DFT results

At the SevenNet-0+D3(BJ) (machine-learned potential) level, cesium hexafluororhenate(IV) (Cs2ReF6) [P-3m1] shows a shear modulus (Hill average) of 9.95 GPa, a Young's modulus (Hill average) of 26.23 GPa, an elastic constant C11 of 37.55 GPa, an elastic constant C12 of 18.00 GPa, an elastic constant C13 of 15.84 GPa and an elastic constant C33 of 42.71 GPa.
According to r2SCAN meta-GGA, BiInAl2S6 [C2/c] has a shear modulus of 27.6 GPa, a Young's modulus of 72.8 GPa, a Poisson ratio of 0.32, a density of 4.10 g/cm³, a hydrostatic bulk modulus of 67.5 GPa and a universal anisotropy index of 0.27.
At the r2SCAN meta-GGA level, La2Ni4Al5 [Fmmm] shows a states at the Fermi level per eV per atom of its element (La 5d) of 0.54, a states at the Fermi level per eV per atom of its element (La 4f) of 0.067, a states at the Fermi level per eV per atom of its element (Ni 3d) of 0.42 and a states at the Fermi level per eV per atom of its element (Al 3p) of 0.35.
At the HSE06 hybrid DFT level, AgCd2GaO4 [Aem2] shows a computed band gap of 0.61 eV.
According to r2SCAN+rVV10, Re(0001) on Mo2N(100) (anti-anatase structure) has a work of separation of 4.29 J/m², a work of adhesion (at most twice the metal's surface energy) of 4.29 J/m², a contact angle of 70 degrees and a spacing of 2.15 Å.
According to DFT (PBEsol), SrLaO4 [Cm] (+2.25% biaxial strain parallel to (100)) has a lowest optical phonon at the zone centre (negative if imaginary) of 98.23 cm⁻¹.
At the r2SCAN meta-GGA level, CaMg2P2 [P-3m1] shows a computed band gap of 1.76 eV.
According to HSE06 hybrid DFT, NiVO2 [R-3m] has a computed least direct gap of 2.37 eV, a density of 6.14 g/cm³ and an energy above competing phases of 153 meV/atom.
According to DFT (PBEsol), KPN2 [Fd-3m] has a density of 3.166 g/cm³, a mean distance to the nearest neighbour of 1.979 Å, a lattice constant a of 7.439 Å and a mean distance from the K site to its 20 nearest neighbours of 3.139 Å.
According to r2SCAN meta-GGA, defect chalcopyrite cadmium thioaluminate [I-4] has a shear modulus of 23 GPa and a Young's modulus of 59 GPa.
At the r2SCAN + spin-orbit coupling level, hole carriers in Ag6GeO4(SO4) [I4_1/amd] (remark: The undoped crystal's own electrons and holes change the coefficient by 10 μV/K or more up to 10²⁰ per cm³ at 300 K, up to 10²⁰ at 600 K and up to 10²¹ at 900 K, and the second set's often at heavier doping and lower temperature too. Those values, of which some even have their sign reversed, hang on the gap, and on giving electrons and holes the same relaxation time. r2SCAN can close a real gap. HSE06 gives these bands a gap of 0.78 eV) shows a Seebeck coefficient at 300 K (doping 1e+18 per cm³) of -42 μV/K, a Seebeck coefficient at 300 K (doping 1e+20 per cm³) of 125 μV/K and a Seebeck coefficient at 300 K (doping 1e+21 per cm³) of 34 μV/K.
At the HSE06 hybrid DFT level, PrCO [C2/m] shows a volume of 16.6 Å³ per atom.
At the HSE06 hybrid DFT level, SrRhNiGa2 [I-4m2] shows a formation energy of -0.60 eV per atom.
At the r2SCAN with HSE06 band edges level, substitutional Li on the Zn site in Bi2ZnZrO6 [R3] (under the most favorable growth conditions for the defect) shows a formation energy with Fermi level in mid gap of -0.27 eV.
According to r2SCAN meta-GGA, TlGdBeF6 [P2_1/m] has an effective density of valence states at 300 K of 3.5e+20 per cm³, a distance to the next valence band of its spin of 0.00 eV and a distance to the valence top of the other spin of 0.05 eV.
According to r2SCAN+rVV10, Sr2La2Bi3 [R-3m] has an exfoliation energy of 40.5 meV/Å² and an exfoliation energy without the dispersion term of 33.3 meV/Å².
According to r2SCAN+U shifted to the HSE06 gap, BiFePaO6 [Cmm2] has a refractive index at 589 nm (along a) of 2.48, a refractive index at 589 nm (along b) of 2.42 and a refractive index at 589 nm (along c) of 2.56.
According to r2SCANh, chromium(II) orthosilicate (Cr2SiO4) [Fddd] has a magnetic moment of 0.00 μB per atom.
According to HSE06 hybrid DFT, the (001) surface of MgGe2O5 [P-1] (ending in half a plane of GeO2 over O, from the bulk band edges) has a surface electron affinity of 3.72 eV.
At the r2SCAN+rVV10 level, monoclinic SrNb2O6 (101) with a CrVO4-type InVO4 (010) overlayer shows a work of separation of 1.50 J/m², a shortest distance across of 2.09 Å and an interface dipole of 1.11 eV.
According to r2SCAN+rVV10, normal spinel MgIn2S4 (100) with a delafossite PtCoO2 (0001) overlayer has a shortest distance across of 2.24 Å and an interface dipole of -0.651 eV.
According to HSE06 hybrid DFT, WTiCo8Al2 [P3m1] has a density of states within about 0.4 eV of the Fermi level of 0.440 states/eV per atom, a spin polarisation near the Fermi level of -17.92 % and a largest spin moment on one atom of 1.970 μB.
According to r2SCAN+rVV10, UCl2F2 [C2/m] has a sizes of spin moments (with spin-orbit coupling, U) of 1.46 μB and a net spin moment (with spin-orbit coupling) of 1.91 μB per formula unit.
At the r2SCAN+rVV10 level, cobalt ditelluride (CoTe2) [P6_3mc] shows a reflectance (450 nm) of 43 %, a reflectance (550 nm) of 50 %, a reflectance (633 nm) of 47 % and a reflectance (650 nm) of 47 %.
According to r2SCAN meta-GGA, Ti3Ni2Pt [P2/m] has a magnetisation of 0.24 T and a spin polarisation at Fermi level of 19 %.
At the DFT (PBEsol) level, Rb3TeF [Pm-3m] (remark: without LO-TO splitting) shows a highest zone-center phonon of 187 cm⁻¹.
At the r2SCAN meta-GGA level, hafnium(IV) nitride (Hf3N4) [C2/m] shows a cohesive energy with spin-orbit coupling of 7.19 eV/atom.
According to r2SCAN+rVV10 and HSE06, RbFeSe2 [C2/c] has a strongest infrared line of 245 cm-1, a strongest infrared line's intensity of 221 km/mol, a total infrared intensity of 395 km/mol and a highest polar longitudinal frequency of 301 cm-1.
According to r2SCAN with HSE06 band edges, substitutional Al on the Sn site in K2Sn(NH2)6 [R-3] (at the chemical potentials of the host's decomposition phases) has a formation energy with Fermi level in mid gap of 1.85 eV.
At the HSE06 + spin-orbit coupling level, electron transport in CuTaS3 [Pnma] shows a Seebeck coefficient at 300 K (doping 1e+18 per cm³) of -628 μV/K, a Seebeck coefficient at 300 K (doping 1e+19 per cm³) of -430 μV/K, a Seebeck coefficient at 300 K (doping 1e+20 per cm³) of -236 μV/K and a Seebeck coefficient at 300 K (doping 1e+21 per cm³) of -57 μV/K.
According to r2SCAN meta-GGA, In4Ga3Te6Se [P-1] has a lattice constant a of 4.307 Å, a lattice constant b of 9.478 Å and a lattice constant c of 10.43 Å.
At the r2SCAN+rVV10 level, holmium tritelluride (HoTe3) [Cmcm] shows a volume of 29.6 Å³ per atom. Experimentally, it has a volume of 29.07 Å³/atom (300 K, diffraction).